Computed values

AgCuIn [I4mm]
functional: DFT-r2SCAN
remark: doubtful: it relaxed to a cell whose proportions differ from the given one's by over 8%
volume: 16.8 Å³ per atom

A-phase VO2 [P4/ncc]
functional: r²SCAN+U
volume: 11.4 Å³ per atom
experiment: VO2 (P21/c): volume 9.79 Å³/atom (diffraction)

Ba2MgMoO6 [Fm-3m]
functional: WC
volume: 13.1 Å³ per atom

orthorhombic HfTiS4 [Imma]
functional: DFT-PBEsol
volume: 20.3 Å³ per atom

cubic WIrNi4 [F-43m], (001) in-plane biaxial strain of -1%
functional: DFT-PBEsol
volume: 11.4 Å³ per atom

orthorhombic NbOF3 [P212121]
functional: DFT-r2SCAN
volume: 13.3 Å³ per atom

tetragonal ZrNiPt2 [P4/mmm]
functional: DFT-r2SCAN
volume: 15.2 Å³ per atom

tetragonal Mn3FePd4 [P4/mmm]
functional: PET-OMat-S (machine-learned potential)
remark: not the ground state
volume: 14.8 Å³ per atom

monoclinic C13H16O3 [P21]
functional: r²SCAN+rVV10
volume: 8.4 Å³ per atom

FePb2Sb [C2/m]
functional: r²SCAN+rVV10
volume: 25.3 Å³ per atom

triclinic Zn2SnGeAsSb3 [P1], 0.5 GPa
functional: CHGNet 0.3.0 (machine-learned potential)
volume: 28.7 Å³ per atom

orthorhombic VMn2GeC [Cmcm]
functional: DFT-r2SCAN
volume: 11.8 Å³ per atom

CaIrO3-type Ga2O3
functional: SevenNet-0 (machine-learned potential)
volume: 9.6 Å³ per atom
experiment: Ga2O3 (C2/m): volume 10.44 Å³/atom (273 K, diffraction)

hexagonal NiZrSnO6 [P6322]
functional: r²SCAN+U+rVV10
volume: 11.1 Å³ per atom

orthorhombic LaBr3 [Cmcm]
functional: optB86b-vdW
volume: 30.5 Å³ per atom
experiment: LaBr3 (P63/m): volume 30.98 Å³/atom (diffraction)

monoclinic Tl2TeO2F4 [C2/m]
functional: r²SCAN+rVV10
volume: 16.3 Å³ per atom

monoclinic Ta3NbRu2 [Pm]
functional: DFT-PBEsol
volume: 16.2 Å³ per atom

orthorhombic Cu6Zn5Ga [Cmmm]
functional: DFT-r2SCAN
volume: 12.5 Å³ per atom

triclinic Fr2Hg3Sn2S8 [P-1]
functional: r²SCAN+rVV10
volume: 29.5 Å³ per atom

monoclinic C8H18N2Te4 [C2/m], 2 GPa
functional: HSE06+D3(BJ)
volume: 10.8 Å³ per atom

monoclinic LiCuRhF6 [C2/c]
functional: r²SCAN+U
volume: 10.8 Å³ per atom

cubic Cs2SeCl6 [Fm-3m]
functional: r²SCAN+rVV10
volume: 29.5 Å³ per atom
experiment: volume 30.00 Å³/atom (diffraction)

trigonal Ga6P2AsSb3 [P3m1], +2.4% uniaxial strain parallel to [0001]
functional: DFT-r2SCAN
volume: 25.3 Å³ per atom

monoclinic Sc3BiSbTe [P2/m], SL with (m, n) = (1, 1)
functional: DFT-HSE06
volume: 25.8 Å³ per atom

LaCuAl2Ga [I4mm], +3% biaxial strain in the (001) plane
functional: r²SCAN+SOC
volume: 19.9 Å³ per atom

tetragonal TiPt2Al5 [I4/mmm]
functional: DFT-r2SCAN
volume: 15.1 Å³ per atom

monoclinic Sr2MgCd3In2Sn2 [C2]
functional: DFT-r2SCAN
volume: 27.7 Å³ per atom

InAu2Bi [Pmma]
functional: PET-OMat-S (machine-learned potential)
volume: 25.1 Å³ per atom

rhombohedral Ga2TeS [R3m]
functional: r²SCAN+D3(BJ)-ATM
volume: 21.6 Å³ per atom

triclinic MgSc2SiO6 [P-1], spin polarisation off
functional: r²SCAN+U
volume: 11.3 Å³ per atom

orthorhombic InGa2N3 [Cmc21]
functional: DFT-HSE06
volume: 12.6 Å³ per atom

RuPtO4 [Cmmm], +1.2% biaxial strain in the (001) plane
functional: SevenNet-0 (machine-learned potential)
volume: 11.2 Å³ per atom